{"compound": "trigonal Rb1 S4 Sc1 Zn2", "space_group": "P-3m1, No. 164", "system": "temperature: 300", "method": "Boltzmann equation in r2SCAN", "directionally averaged lattice thermal conductivity κ_L at 300 K from the r2SCAN phonon BTE [W m-1 K-1]": 5.95}
{"compound": "K5Na5Tl2O8", "space_group": "Pmc21", "system": "temperature: 300", "method": "Boltzmann equation in r2SCAN", "directionally averaged lattice thermal conductivity κ_L at 300 K from the r2SCAN phonon BTE [W m-1 K-1]": 0.84, "lowest directional κ_L at 300 K (r2SCAN, phonon BTE) [W m-1 K-1]": 0.66, "max-to-min anisotropy ratio of the phonon thermal conductivity at 300 K from r²SCAN BTE calculations": 1.54, "mean relative phonon linewidth at 300 K (r2SCAN) [%]": 6.5, "relative coherence contribution to the lattice thermal conductivity at 300 K (r2SCAN) [%]": 52}
{"compound": "tetragonal B2 C2 Ca1", "space_group": "I4/mcm, No. 140", "method": "Boltzmann equation in r2SCAN", "directionally averaged lattice thermal conductivity κ_L at 300 K from the r2SCAN phonon BTE [W m-1 K-1]": 34.94}
{"compound": "rhombohedral Na1 Nb1 S1 Te1", "space_group": "R3m, No. 160", "system": "temperature: 300", "method": "Boltzmann equation in r2SCAN", "directionally averaged lattice thermal conductivity κ_L at 300 K from the r2SCAN phonon BTE [W m-1 K-1]": 7.44}
{"compound": "HfSeS", "space_group": "P-3m1", "system": "temperature: 300", "method": "Boltzmann equation in r2SCAN+D4", "directionally averaged lattice thermal conductivity κ_L at 300 K from the r2SCAN phonon BTE [W m-1 K-1]": 9.18}
{"compound": "KZnP", "space_group": "P63/mmc", "method": "Boltzmann equation in r2SCAN", "directionally averaged lattice thermal conductivity κ_L at 300 K from the r2SCAN phonon BTE [W m-1 K-1]": 6.39, "ratio of the largest to the smallest principal lattice thermal conductivity at 300 K calculated with r2SCAN": 3.2, "minimum over directions of the r2SCAN lattice thermal conductivity (LTC) at 300 K [W m-1 K-1]": 2.62, "r2SCAN Boltzmann-equation mean phonon linewidth relative to frequency at 300 K [%]": 1.0}
{"compound": "monoclinic K2 O4 Zn3", "space_group": "C2/c, No. 15", "method": "Boltzmann equation in r2SCAN", "directionally averaged lattice thermal conductivity κ_L at 300 K from the r2SCAN phonon BTE [W m-1 K-1]": 2.66, "max-to-min anisotropy ratio of the phonon thermal conductivity at 300 K from r²SCAN BTE calculations": 1.67, "lowest directional κ_L at 300 K (r2SCAN, phonon BTE) [W m-1 K-1]": 2.12}
{"compound": "rhombohedral Li2 Mo4 N8 Zn3", "space_group": "R-3m, No. 166", "system": "temperature: 300", "method": "Boltzmann equation in r2SCAN", "directionally averaged lattice thermal conductivity κ_L at 300 K from the r2SCAN phonon BTE [W m-1 K-1]": 12.63, "lowest directional κ_L at 300 K (r2SCAN, phonon BTE) [W m-1 K-1]": 1.61, "max-to-min anisotropy ratio of the phonon thermal conductivity at 300 K from r²SCAN BTE calculations": 11.28, "r2SCAN Boltzmann-equation mean phonon linewidth relative to frequency at 300 K [%]": 1.2, "off-diagonal share of the lattice thermal conductivity at 300 K from r2SCAN Boltzmann transport [%]": 3}
{"compound": "LiAlO2", "space_group": "I41/amd", "lab value": "LiAlO2 (P41212): thermal conductivity 13.5 W/(m K) (300 K, experimental value quoted from Ortiz et al.)", "method": "Boltzmann equation in r2SCAN", "directionally averaged lattice thermal conductivity κ_L at 300 K from the r2SCAN phonon BTE [W m-1 K-1]": 20.61}
{"compound": "Li2CdGeO4", "space_group": "Pmn21", "method": "Boltzmann equation in r2SCAN", "directionally averaged lattice thermal conductivity κ_L at 300 K from the r2SCAN phonon BTE [W m-1 K-1]": 7.05}
{"compound": "tetragonal TlSe", "space_group": "I4/mcm", "system": "temperature: 300", "lab value": "thermal conductivity 0.62 W/(m K) (295 K, less the electrons' part, lattice part)", "method": "Boltzmann equation in r2SCAN+rVV10", "directionally averaged lattice thermal conductivity κ_L at 300 K from the r2SCAN phonon BTE [W m-1 K-1]": 0.57}
{"compound": "rhombohedral Ge1 I2 La2", "space_group": "R-3m, No. 166", "method": "Boltzmann equation in r2SCAN+D4", "directionally averaged lattice thermal conductivity κ_L at 300 K from the r2SCAN phonon BTE [W m-1 K-1]": 3.30}